Task: estimate the optB86b-vdW result for Sr2NCl (space group R-3m).
Answer: volume 22.7 Å^3/atom
In experiments on it, the volume is 22.81 Å³/atom (diffraction).

Task: estimate the r2SCAN meta-GGA result for Pd4Te (space group Fdd2).
Answer: volume 16.6 Å^3/atom

Q: What does HSE06 hybrid DFT give for zinc-blende MgSe?
A: The volume is 26.3 Å^3/atom.

Task: estimate the PET-OMAD-S (machine-learned potential) result for BaCa2NP (space group P4/mmm) (at 3 GPa).
Answer: volume 22.8 Å^3/atom